The measured electron affinity of Cu is 1.24 eV.

N has no positive electron affinity: its atomic anion is unbound.